Sc2Rh5Sn (Pbam) by DFT-r2SCAN => shortest Rh–Sn distance 2.67 Å, shortest Sc–Rh distance 2.67 Å, Rh–Rh nearest-neighbor distance 2.73 Å
AuHf2Pt9 (P4/mmm, #123) by DFT-r2SCAN => shortest Hf–Pt distance 2.76 Å, Pt–Pt nearest-neighbor distance 2.81 Å, shortest Pt–Au distance 2.82 Å
InLaPdZn2 (Imm2, #44) by DFT-r2SCAN => magnitude of e²qQ/h at the Pd site 97.1 MHz, frequency of the uppermost Pd NQR line 28.9 MHz, V_zz at the In nucleus -9.06 ×10²¹ V/m², quadrupole asymmetry parameter for indium 0.16, magnitude of e²qQ/h at the In site 169 MHz, frequency of the uppermost In NQR line 28.1 MHz
Cu2MgO4 (I41/amd) by DFT-r2SCAN => magnitude of e²qQ/h at the Mg site 5.59 MHz, frequency of the uppermost Mg NQR line 1.68 MHz, V_zz at the O nucleus -10.9 ×10²¹ V/m², quadrupole asymmetry parameter for oxygen 0.15, magnitude of e²qQ/h at the O site 6.74 MHz, frequency of the uppermost O NQR line 2.01 MHz
BPd4Pt2 (Fddd, #70) by DFT-r2SCAN => interband part of Im ε(ω) at a photon energy of 3 eV 9.2, interband part of Im ε(ω) at a photon energy of 5 eV 5.8
Ir5Ti4Y (P4/mmm, #123) by DFT-r2SCAN => V_zz at the Y nucleus -11.5 ×10²¹ V/m², quadrupole asymmetry parameter for yttrium 0.00
AgBiMo2O8 (I-4, #82) by DFT-r2SCAN (remark: signs depend on the cell's orientation) => d31 (SHG) -7.59 pm/V, d14 (SHG) 3.10 pm/V
FeO4SnZn (Imma, #74) by r2SCAN+U => Pugh's ductility index (B/G) 4.54, compressional wave velocity 5.80 km s⁻¹, v_t 2.39 km s⁻¹, average sound velocity 2.71 km s⁻¹, Debye temperature θ_D 354 K, minimum lattice thermal conductivity 1.1 W m⁻¹ K⁻¹
Fe5Co3 (Im-3m) by DFT-r2SCAN => shear modulus μ 121 GPa, Young's modulus 304 GPa
SeZn (P3m1, #156), (0001) in-plane biaxial strain of +1% by DFT-PBEsol => mean atomic volume 22.7 Å^3/atom; vs expt.: unstrained SeZn (F-43m): volume 22.76 Å³/atom (diffraction)
Br3OTa (C2/m, #12) by r2SCAN+rVV10 => ΔE_hull 0.0 meV atom⁻¹, energy of cohesion 4.78 eV/atom, density 5.62 g/cm3, heat of formation with spin-orbit effects included -1.647 eV/atom
CdP2Si (Pna21, #33), bands: hse06, direction: fastest, kelvin: 600, field: 100, length: 50 by ensemble Monte Carlo (on r2SCAN's valleys corrected by HSE06) (remark: with couplings borrowed from higher states) => electron drift mobility in the field direction from Monte Carlo simulation at 600 K 55 cm²/Vs
B4HfV (Pmma, #51), SL with (m, n) = (2, 2) by WC => electronic DOS in a window of about ±0.4 eV centered on the Fermi energy 0.369 states/eV per atom
GeSi4Sn (P3m1, #156) by DFT-PBEsol => elastic stiffness constant C44 44.72 GPa, polycrystalline Poisson's ratio ν (Hill average) 0.231, hardness (Vickers, empirical estimate) 7.580 GPa, polycrystalline longitudinal elastic wave velocity v_l 6.213 km s⁻¹, shear sound speed (polycrystalline) 3.675 km s⁻¹, elastic Debye temperature θ_D 428.6 K
Mo2STe7V2 (P3m1, #156) by rev-vdW-DF2 => formation energy from the elements -0.36 eV/atom
gamma-BrCu by DFT-r2SCAN => formation energy from the elements -0.33 eV/atom; vs expt.: formation enthalpy -104.6 kJ/mol (298 K)
Ni3Pd4V2 (C2/m, #12) by DFT-r2SCAN => electron occupation of the 3d subshell per vanadium atom 3.8, centre of gravity of the occupied V 3d states with respect to the Fermi energy -2.10 eV, electron occupation of the 3d subshell per nickel atom 8.8, centre of gravity of the occupied Ni 3d states with respect to the Fermi energy -1.63 eV, electron occupation of the 4d subshell per palladium atom 9.2, centre of gravity of the occupied Pd 4d states with respect to the Fermi energy -3.63 eV
Mg3MoN4 (Pmn21, #31), holes in the valence band by HSE06 + spin-orbit coupling => Seebeck coefficient S at T = 600 K and doping concentration 1e+18 cm⁻³ 793 μV/K, Seebeck coefficient S at T = 600 K and doping concentration 1e+19 cm⁻³ 594 μV/K, Seebeck coefficient S at T = 600 K and doping concentration 1e+20 cm⁻³ 397 μV/K, Seebeck coefficient S at T = 600 K and doping concentration 1e+21 cm⁻³ 210 μV/K
GeNiSc (P63mc, #186), in the ScNiSn lattice by DFT-r2SCAN => electronic DOS in a window of about ±0.2 eV centered on the Fermi energy 0.731 states/eV per atom, polarization-averaged intraband plasma energy 3.858 eV, basal-plane Drude plasma energy ħω_p 3.603 eV, ω_p ∥ c 4.324 eV, ρ_0λ averaged over transport directions 12.56 10⁻¹⁶ Ω m², product of resistivity and electron mean free path in the ab plane 15.10 10⁻¹⁶ Ω m²
Co5InAl4 (P4/mmm) by DFT-r2SCAN => formation energy from the elements -0.37 eV/atom
56.2In2O3-43.8ZnO glass (mol%) by r2SCAN+rVV10 (remark: a learned potential made the glass) => density 6.61 g/cm3
F5SbZn (C2/c, #15) by DFT-r2SCAN => formation energy from the elements -2.46 eV/atom
La3Co4 (Immm) by DFT-r2SCAN => ρλ along the worst axis 160 ×10⁻¹⁶ Ω m²
Sc4Zn3Ga (Im-3m) by r2SCAN, for the best-conducting or the mean polarisation (remark: above a zero of ε1 at 0.85 eV that is too damped to count) => lowest plasmon excitation energy (polarization-averaged or polarized along the best-conducting direction) 13.62 eV